DFT results

KVH2P2O6 (space group Cmc21) was studied in r2SCAN+U, where its band gap pressure coefficient equals -11.2 meV/GPa, its calculated ∂Eg/∂(ln V) equals 0.47 eV, its calculated volume deformation potential of the minimum direct band gap equals 0.47 eV, its d ln μ/d ln V of the magnetic moment μ equals 0.04 and its bulk modulus under hydrostatic loading equals 42.1 GPa. Within r2SCAN, defect chalcopyrite Al2ZnSe4 is found to have a band gap pressure coefficient of 85.7 meV/GPa, a calculated ∂Eg/∂(ln V) of -3.84 eV, a calculated volume deformation potential of the minimum direct band gap of -3.84 eV and a bulk modulus under hydrostatic loading of 44.8 GPa. Measurements on it find a bulk modulus of 43.7 GPa (defect chalcopyrite, second-order Birch-Murnaghan fit, high-pressure X-ray diffraction). NbGaBa2O6 (space group Fm-3m) was studied in r2SCAN, where its band gap pressure coefficient equals 16.6 meV/GPa, its calculated ∂Eg/∂(ln V) equals -2.80 eV, its calculated volume deformation potential of the minimum direct band gap equals -2.66 eV and its bulk modulus under hydrostatic loading equals 169 GPa. NiBa4O6 (space group R-3c) was studied in r2SCAN+U, where its band gap pressure coefficient equals -2.6 meV/GPa, its calculated ∂Eg/∂(ln V) equals 0.21 eV, its calculated volume deformation potential of the minimum direct band gap equals 0.21 eV and its bulk modulus under hydrostatic loading equals 80.8 GPa. Within r2SCAN+U, VAlIn2O6 (space group R3) is found to have a band gap pressure coefficient of -7.9 meV/GPa, a calculated ∂Eg/∂(ln V) of 1.48 eV, a calculated volume deformation potential of the minimum direct band gap of 1.12 eV, a d ln μ/d ln V of the magnetic moment μ of 0.14 and a bulk modulus under hydrostatic loading of 189 GPa. Within r2SCAN, Sn2Be2As3P (space group C2) is found to have a band gap pressure coefficient of -19.8 meV/GPa, a calculated ∂Eg/∂(ln V) of 1.40 eV, a calculated volume deformation potential of the minimum direct band gap of 1.78 eV and a bulk modulus under hydrostatic loading of 70.6 GPa. Within r2SCAN+U, Mn2ErO5 (space group Pbam) (remark: 4f levels left out; 4f moments left out) is found to have a band gap pressure coefficient of 6.6 meV/GPa, a calculated ∂Eg/∂(ln V) of -1.15 eV, a calculated volume deformation potential of the minimum direct band gap of -1.05 eV, a d ln μ/d ln V of the magnetic moment μ of 0.28 and a bulk modulus under hydrostatic loading of 173 GPa. Within r2SCAN, W2InKO8 (space group P-3m1) is found to have a band gap pressure coefficient of 29.4 meV/GPa, a calculated ∂Eg/∂(ln V) of -0.94 eV, a calculated volume deformation potential of the minimum direct band gap of -1.18 eV and a bulk modulus under hydrostatic loading of 32.2 GPa. Within r2SCAN, CaCO3-IIIb is found to have a band gap pressure coefficient of 48.1 meV/GPa, a calculated ∂Eg/∂(ln V) of -2.78 eV, a calculated volume deformation potential of the minimum direct band gap of -3.23 eV and a bulk modulus under hydrostatic loading of 57.8 GPa. As measured, CaCO3 (R-3c) has a bulk modulus of 67 GPa (powder, synchrotron X-ray diffraction to 1.75 GPa). V5K3O14 (space group P31m) was studied in r2SCAN, where its band gap pressure coefficient equals 11.4 meV/GPa, its calculated ∂Eg/∂(ln V) equals -0.31 eV, its calculated volume deformation potential of the minimum direct band gap equals -0.25 eV and its bulk modulus under hydrostatic loading equals 26.7 GPa. Within r2SCAN, Cd5B3O9F (space group Cm) is found to have a band gap pressure coefficient of 36.6 meV/GPa, a calculated ∂Eg/∂(ln V) of -4.03 eV, a calculated volume deformation potential of the minimum direct band gap of -3.11 eV and a bulk modulus under hydrostatic loading of 110 GPa. HfC2N4 (space group Pbcn) was studied in r2SCAN, where its band gap pressure coefficient equals 202 meV/GPa, its calculated ∂Eg/∂(ln V) equals -3.56 eV, its calculated volume deformation potential of the minimum direct band gap equals -3.56 eV and its bulk modulus under hydrostatic loading equals 17.7 GPa. BaLaAgSe3 (space group Cmcm) was studied in r2SCAN+rVV10, where its band gap pressure coefficient equals -31.0 meV/GPa, its calculated ∂Eg/∂(ln V) equals 1.40 eV, its calculated volume deformation potential of the minimum direct band gap equals 0.30 eV and its bulk modulus under hydrostatic loading equals 45.0 GPa. Sc2ZnS4 thiospinel was studied in r2SCAN, where its band gap pressure coefficient equals -24.9 meV/GPa, its calculated ∂Eg/∂(ln V) equals 2.05 eV, its calculated volume deformation potential of the minimum direct band gap equals 2.05 eV and its bulk modulus under hydrostatic loading equals 82.3 GPa. Within r2SCAN, BiPtScO6 (space group P42nm) is found to have a band gap pressure coefficient of 28.8 meV/GPa, a calculated ∂Eg/∂(ln V) of -5.34 eV, a calculated volume deformation potential of the minimum direct band gap of -5.34 eV and a bulk modulus under hydrostatic loading of 185 GPa. MoNdBa2O6 (space group C2/m) was studied in r2SCAN+U (remark: 4f levels left out; 4f moments left out), where its band gap pressure coefficient equals -8.8 meV/GPa, its calculated ∂Eg/∂(ln V) equals 1.18 eV, its calculated volume deformation potential of the minimum direct band gap equals 0.66 eV, its d ln μ/d ln V of the magnetic moment μ equals 0.34 and its bulk modulus under hydrostatic loading equals 135 GPa. Within r2SCAN, AlCu2Ba2F12 (space group P-1) is found to have a band gap pressure coefficient of -3.4 meV/GPa, a calculated ∂Eg/∂(ln V) of 0.22 eV, a calculated volume deformation potential of the minimum direct band gap of 0.35 eV, a d ln μ/d ln V of the magnetic moment μ of 0.03 and a bulk modulus under hydrostatic loading of 64.5 GPa. CrAlCa2O5 (space group Ima2) was studied in r2SCAN+U, where its band gap pressure coefficient equals 7.9 meV/GPa, its calculated ∂Eg/∂(ln V) equals -1.17 eV, its calculated volume deformation potential of the minimum direct band gap equals -2.02 eV, its d ln μ/d ln V of the magnetic moment μ equals 0.19 and its bulk modulus under hydrostatic loading equals 148 GPa. Within r2SCAN+U, Ca6Ni5O15 (space group P21) is found to have a band gap pressure coefficient of -2.8 meV/GPa, a calculated ∂Eg/∂(ln V) of 0.32 eV, a calculated volume deformation potential of the minimum direct band gap of 0.35 eV, a d ln μ/d ln V of the magnetic moment μ of 0.79 and a bulk modulus under hydrostatic loading of 114 GPa. AgYSrTe2Se (space group Cmcm) was studied in r2SCAN+rVV10, where its band gap pressure coefficient equals -55.3 meV/GPa, its calculated ∂Eg/∂(ln V) equals 2.61 eV and its bulk modulus under hydrostatic loading equals 47.2 GPa. Ti2La6O5S8 (space group P21/m) was studied in r2SCAN, where its band gap pressure coefficient equals -10.5 meV/GPa, its calculated ∂Eg/∂(ln V) equals 0.88 eV, its calculated volume deformation potential of the minimum direct band gap equals 0.88 eV and its bulk modulus under hydrostatic loading equals 83.8 GPa. YZnInTe3 (space group Cmcm) was studied in r2SCAN+rVV10, where its band gap pressure coefficient equals -148 meV/GPa, its calculated ∂Eg/∂(ln V) equals 3.98 eV, its calculated volume deformation potential of the minimum direct band gap equals 2.81 eV and its bulk modulus under hydrostatic loading equals 26.9 GPa. Within r2SCAN+U, Nb2MnO6 (space group Pbcn) is found to have a band gap pressure coefficient of -42.8 meV/GPa, a calculated ∂Eg/∂(ln V) of 6.24 eV, a calculated volume deformation potential of the minimum direct band gap of 6.00 eV, a d ln μ/d ln V of the magnetic moment μ of 0.08 and a bulk modulus under hydrostatic loading of 146 GPa. MoAgF6 (space group P-1) was studied in r2SCAN+U, where its band gap pressure coefficient equals -92.7 meV/GPa, its calculated ∂Eg/∂(ln V) equals 1.26 eV, its calculated volume deformation potential of the minimum direct band gap equals 1.06 eV, its d ln μ/d ln V of the magnetic moment μ equals -0.06 and its bulk modulus under hydrostatic loading equals 13.6 GPa. SnCaBa2S4 (space group P2/m) was studied in r2SCAN+rVV10, where its band gap pressure coefficient equals -110 meV/GPa, its calculated ∂Eg/∂(ln V) equals 5.86 eV, its calculated volume deformation potential of the minimum direct band gap equals 1.99 eV and its bulk modulus under hydrostatic loading equals 53.0 GPa. Bi2Sr2O2S3 (space group C2/m) was studied in r2SCAN, where its band gap pressure coefficient equals -33.3 meV/GPa, its calculated ∂Eg/∂(ln V) equals 1.57 eV, its calculated volume deformation potential of the minimum direct band gap equals 0.32 eV and its bulk modulus under hydrostatic loading equals 47.0 GPa. FeGeF4 (space group Pmn21) was studied in r2SCAN+U, where its band gap pressure coefficient equals -0.6 meV/GPa, its calculated ∂Eg/∂(ln V) equals 0.01 eV, its calculated volume deformation potential of the minimum direct band gap equals -0.40 eV, its d ln μ/d ln V of the magnetic moment μ equals 0.00 and its bulk modulus under hydrostatic loading equals 25.0 GPa. Within r2SCAN, TaMgLaSrO6 (space group Pc) is found to have a band gap pressure coefficient of 3.9 meV/GPa, a calculated ∂Eg/∂(ln V) of -0.59 eV, a calculated volume deformation potential of the minimum direct band gap of -0.59 eV and a bulk modulus under hydrostatic loading of 149 GPa. Within r2SCAN+U+rVV10, NH4CoPO4·H2O (space group Pmn21) is found to have a band gap pressure coefficient of -13.2 meV/GPa, a calculated ∂Eg/∂(ln V) of 0.76 eV, a calculated volume deformation potential of the minimum direct band gap of 0.72 eV, a d ln μ/d ln V of the magnetic moment μ of 0.03 and a bulk modulus under hydrostatic loading of 57.8 GPa. Within r2SCAN+rVV10, C2H10Br2N4OS2 (space group P2/c) is found to have a band gap pressure coefficient of -28.8 meV/GPa, a calculated ∂Eg/∂(ln V) of 0.39 eV, a calculated volume deformation potential of the minimum direct band gap of 0.14 eV and a bulk modulus under hydrostatic loading of 13.7 GPa. Within r2SCAN, Na5YMo4O16 (space group I41/a) is found to have a band gap pressure coefficient of -1.3 meV/GPa, a calculated ∂Eg/∂(ln V) of 0.07 eV, a calculated volume deformation potential of the minimum direct band gap of 0.07 eV and a bulk modulus under hydrostatic loading of 56.1 GPa. Within r2SCAN, SnGa2MgN4 (space group I-42m) is found to have a band gap pressure coefficient of 31.9 meV/GPa, a calculated ∂Eg/∂(ln V) of -5.20 eV, a calculated volume deformation potential of the minimum direct band gap of -5.20 eV and a bulk modulus under hydrostatic loading of 163 GPa.